DFT results

Within HSE06, Mn2VAl3 [P4/mmm] (remark: doubtful) is found to have a lowest q = 0 optical phonon frequency ν_opt (minus sign if imaginary) of 121.9 1/cm.
Al2Br8Tl [C2/m] was studied in HSE06, where its maximum absolute site-projected moment within Tl spheres equals 0.28 Bohr magnetons.
AgCrGa2Rh4 [P4/mmm] was studied in r²SCAN, where its electronic DOS at the Fermi energy equals 0.33 per eV per atom.
Within r²SCAN, AuPd3Y4 [Pmm2] is found to have a 44 component of the elastic stiffness tensor in Voigt notation of 36.7 GPa, a 55 component of the elastic stiffness tensor in Voigt notation of 23.2 GPa and a 66 component of the elastic stiffness tensor in Voigt notation of 35.4 GPa.
Within r²SCAN, AgCaGe2 [P2_1/m] is found to have an absorption cross section per particle volume (C_abs/V) for a small sphere immersed in water, 400 to 700 nm of 11 μm²/μm³ and an absorption cross section per particle volume (C_abs/V) for a small sphere immersed in water, 700 to 1350 nm of 8.8 μm²/μm³.
C8H14O2N2 [P-1] was studied in r2SCAN+rVV10, where its energy above the hull (EAH) equals 93 meV/atom, its E_coh per atom equals 4.54 eV/atom and its D_calc equals 1.37 g cm⁻³.
SnS (stannous sulfide) [P3m1] was studied in optB88-vdW (remark: doubtful: it relaxed to a cell whose proportions differ from the given one's by over 8%), where its volume per atom equals 27.5 Å^3/atom. In experiments on SnS (Pnma), the volume is 24.31 Å³/atom (diffraction).
A magnesium antisite on the aluminum site in calcium titanate-type magnesium aluminium oxide (in the growth that favours it most) was studied in r2SCAN with HSE06 band edges (remark: further charges may be stable), where its defect formation energy at the valence band maximum (q = 0) equals 1.22 eV and its defect formation energy at the valence band maximum (q = -1) equals 2.69 eV.
Within BEEF-vdW, zinc replacing aluminum in Al3Cu3Ni2 [P-62m] (1 in 9) is found to have a density of states within about 0.4 eV of the Fermi energy of 0.337 states/eV per atom.
Within r2SCAN with HSE06 band edges, calcium replacing germanium in zincblende Ge0.5Si0.5 (in the growth that favours it most) (remark: further charges may be stable) is found to have a defect formation energy at the valence band maximum (q = -1) of 4.88 eV and a defect formation energy at the valence band maximum (q = -2) of 5.61 eV.
Within r2SCAN shifted to the HSE06 gap, CrIr3Na4S8 [R-3m] is found to have a refractive index for 589 nm light polarised normal to the c axis of 3.30 and a c-axis refractive index at 589 nm of 2.75.
AlBr3 (aluminium tribromide) [P2_1/c] was studied in r2SCAN+D3, where its formation energy per atom equals -1.23 eV/atom. When it is measured, the formation enthalpy is -516 kJ/mol (298 K).
Ca on Ga's site next to F on N's site in wurtzite GaN [P63mc] was studied in HSE06, where its magnetic moment (q = +1) equals 0 Bohr magnetons and its magnetic moment (q = -1) equals 0 Bohr magnetons.
Within r2SCAN+rVV10, bilayer SbSe2 (remark: this method failed a lab check: work of separation) is found to have a separation work of 0.315 J/m².
La6P2Se3S [C2/m] was studied in r2SCAN+rVV10, where its d_NN(La–P) equals 2.93 angstrom, its d_NN(La–S) equals 2.96 angstrom and its d_NN(La–Se) equals 3.07 angstrom.
Within r2SCAN+U, Rb2MnO4 (rubidium manganate(VI)) [Pnma] is found to have a magnetization of 0.091 T.
Within r2SCAN+rVV10 shifted to the HSE06 gap, CeCl9Cs3Li2 [P-3m1] is found to have a static refractive index n(0) of 1.77, an optical dielectric constant of 3.12, a refractive index n (λ = 589 nm) of 1.84, a long-wavelength refractive-index anisotropy of 0.019, a birefringence at 589 nm of 0.039 and a direct absorption edge (α = 1 μm⁻¹) of 2.51 eV.
A neutral Ca interstitial in Rb2CaCdF6 [Fm-3m] (40-atom cell) was studied in AM05, where its total magnetic moment per cell equals 0.001 Bohr magnetons and its largest atomic spin magnetic moment equals 0.000 Bohr magnetons.
Within r2SCAN+SOC, Sb2Te2Se [R3m] (remark: The undoped crystal's own electrons and holes change the coefficient by 10 μV/K or more up to 10¹⁸ per cm³ at 300 K, up to 10¹⁹ at 600 K and up to 10²⁰ at 900 K, and the second set's often at heavier doping and lower temperature too. Those values hang on the gap, and on giving electrons and holes the same relaxation time. r2SCAN usually makes a gap too narrow. HSE06 gives these bands a gap of 0.28 eV) is found to have an undoped Seebeck coefficient at 900 K of 10 μV K⁻¹.
Within r²SCAN, V2Cu3 [I4/mmm] (on the lattice of V2Co3) is found to have a lowest q = 0 optical phonon frequency ν_opt (minus sign if imaginary) of 140.0 1/cm.
C18H13NO2 [P-1] was studied in r2SCAN+rVV10, where its electron DOS mass m_de equals 9.6 mₑ, its N_c at 300 K equals 7.4e+20 cm⁻³, its CB1–CB2 separation equals 0.33 eV, its hole eff. mass equals 6.1 mₑ, its hole density-of-states effective mass equals 4.5 mₑ and its hole effective density of states (Nv) at 300 K equals 2.4e+20 cm⁻³.
Within HSE06, BrH2Pm [P-3m1] (remark: 4f levels left out) is found to have a computed minimum direct band gap of 2.68 eV.
Within r2SCAN with HSE06 band edges, a missing oxygen atom in MoO12Se3Y2 [P-1] (site 2i at 0.04 0.19 0.39) (remark: further charges may be stable) is found to have a (2+/1+) thermodynamic transition level above the valence band edge of 1.70 eV, a (2+/1+) thermodynamic transition level below the conduction band edge of 2.48 eV, a (1+/0) thermodynamic transition level above the valence band edge of 2.14 eV and a (1+/0) thermodynamic transition level below the conduction band edge of 2.05 eV.
ordered Mg0.5Zn0.5Se0.5Te0.5 [R3m] was studied in PBEsol, where its lowest q = 0 optical phonon frequency ν_opt (minus sign if imaginary) equals 47.02 1/cm, its one-third of the trace of the high-frequency dielectric tensor equals 6.652, its average lattice thermal conductivity at 300 K equals 11.32 W/(m K), its lattice thermal conductivity perpendicular to the c axis at 300 K equals 12.57 W/(m K), its isotopically pure lattice thermal conductivity κ_pure at 300 K, averaged over x, y and z equals 11.72 W/(m K) and its n_∞ (orientational average) equals 2.579.
Within r2SCAN+rVV10, Au3Br4ClRb8 [R-3m] is found to have a volume per atom of 39.5 Å^3/atom.
MnGe2Cl6 [C2/m] was studied in r2SCAN+U+rVV10, where its electron DOS mass m_de equals 0.79 mₑ, its N_c at 300 K equals 1.8e+19 cm⁻³, its spacing of the two lowest conduction bands in the spin channel of the CBM equals 0.53 eV, its hole eff. mass equals 2.7 mₑ, its hole density-of-states effective mass equals 4.3 mₑ and its hole effective density of states (Nv) at 300 K equals 2.3e+20 cm⁻³.
Sc8Sn [I4/mmm] was studied in r²SCAN, where its Sc-3d N(E_F) per eV per Sc atom equals 1.19, its Sn-5s N(E_F) per eV per Sn atom equals 0.015 and its Sn-5p N(E_F) per eV per Sn atom equals 0.20.
Cu2Sn2Sr [C2/m] was studied in PBEsol+SOC, where its ħω_max equals 27 meV.
Ca3N2 (tricalcium dinitride) [C2/m] was studied in r²SCAN, where its electron polaron coupling constant α equals 1.18, its polaron binding energy E_pol (electron) equals 63 meV, its effective mass of the electron polaron equals 0.39 mₑ, its hole Fröhlich coupling constant equals 2.89, its hole-polaron binding energy E_b equals 159 meV and its hole polaron effective mass equals 3.5 mₑ.
Within r²SCAN, C15 Ni2Zr is found to have a 11 component of the elastic stiffness tensor in Voigt notation of 281 GPa, a 12 component of the elastic stiffness tensor in Voigt notation of 131 GPa and a 44 component of the elastic stiffness tensor in Voigt notation of 85.9 GPa.
CuIn2Ti2Zr [I4/mmm] was studied in r2SCAN+SOC, where its formation energy per atom equals -0.22 eV/atom.
Within r2SCAN+U, In2MnO8Te [Cmmm] is found to have an electric field gradient (EFG) V_zz at manganese nuclei of -10.7 ×10²¹ V/m², an EFG asymmetry parameter η at the Mn site of 0.25, an absolute value of the nuclear quadrupole coupling constant of manganese of 85.5 MHz, a max. NQR freq. (Mn) of 25.3 MHz, an electric field gradient (EFG) V_zz at indium nuclei of 11.3 ×10²¹ V/m² and an EFG asymmetry parameter η at the In site of 0.11.